DFT results

GGA-PBEsol gives tetragonal IrCeGe<sub>3</sub> (space group #107) a lattice constant a of 4.370 Å and a lattice constant c of 9.973 Å. Experiment gives it a = 4.401 Å (single crystal, 300 K, single-crystal X-ray diffraction).

r2SCAN+rVV10 gives I-42d MgSiAs<sub>2</sub>(101) covered by I-42d AgInS<sub>2</sub>(101), coincidence cell 2 a work of separation of 1.14 J/m², a shortest distance across of 2.11 Å and an interface dipole of 1.09 eV.

r²SCAN gives LaAu4As (space group F-43m) a mean Bader charge (La) of 1.78 e, a mean Bader charge (Au) of -0.32 e and a mean Bader charge (As) of -0.52 e.

HSE gives Ti3Nb3Pt2 (space group Pmm2) a formation energy of -0.66 eV per atom.